Calculated properties

| Formula | Space group | Case | Functional | Static permittivity | experiment |
|---|---|---|---|---|---|
| Mg2NbN3 | Cmc21 | - | r2SCAN | 10.4 | - |
| CaZn₃S₄ | Amm2, orthorhombic | - | PBEsol | 9.1 | - |
| Zr₃Ni₃Sb₄ | I4̄3d, cubic | - | r2SCAN | 45.9 | - |
| mercurous tungstate (Hg₂WO₄) | C2/c, monoclinic | - | r2SCAN | 16.0 | - |
| sodium chromate (Na₂CrO₄) | R3̄, rhombohedral | biaxial ε∥ = +0.5%, (0001) plane | r2SCAN | 6.1 | - |
| Na₃In₂GaO₆ | P3̄1m, trigonal | uniaxial strain ∥ [0001]: +2%, transverse dimensions constant | r2SCAN | 12.2 | - |
| InPS3Se | P1 | - | PBEsol | 10.1 | - |
| lithium hydrogen selenite (LiHSeO₃) | P2₁2₁2₁, orthorhombic | - | r2SCAN | 5.5 | - |
| Y5Nb2O12 | C2/m | - | r2SCAN and HSE06 | 17.3 | - |
| melilite Sr₂CoSi₂O₇ | - | - | r2SCAN+U and HSE06 | 8.3 | static permittivity = 8.9 (polycrystal, microwave measurement) |
| AlN | R3m | - | r2SCAN | 8.1 | AlN (P63mc): static permittivity = 8.9 (at 1 GHz) |
| GaMoO₄ | I4₁md, tetragonal | - | r2SCAN+U and HSE06 | 27.0 | - |
| Bi₂Si₃O₉ | P6₃/m, hexagonal | - | r2SCAN | 9.8 | - |
| Ba₂CaCuGa₂F₁₄ | C2/c, monoclinic | - | r2SCAN and HSE06 | 9.1 | - |
| LiNaAl₂S₄ | I4̄, tetragonal | - | r2SCAN | 6.7 | - |
| Na₃Ag₂AuF₆ | C2/m, monoclinic | biaxial ε∥ = -1.6%, (001) plane | PBEsol | 5.8 | - |
| KSc₂NbO₆ | R3, rhombohedral | same cell size and shape as KLu₂NbO₆ | PBEsol | 26.0 | - |
| SnB₂O₃F₂ | P31m, trigonal | - | r2SCAN | 10.8 | - |
| SrMgCoF₆ | P3̄1c, trigonal | - | r2SCAN+U and HSE06 | 6.2 | - |
| La3BiS6 | R-3 | - | r2SCAN and r2SCAN+rVV10 | 17.4 | - |
| Ba₂Bi₂S₅ | C2/m, monoclinic | - | r2SCAN | 59.8 | - |
| La₄As₂O₃S₆ | Iba2, orthorhombic | - | r2SCAN | 13.4 | - |
| RbPbPS₄ | P2₁2₁2₁, orthorhombic | - | r2SCAN and r2SCAN+rVV10 | 16.8 | - |
| AgCuSc₂Se₄ | I4̄2m, tetragonal | uniaxially strained by +0.75% along [001] | r2SCAN | 9.9 | - |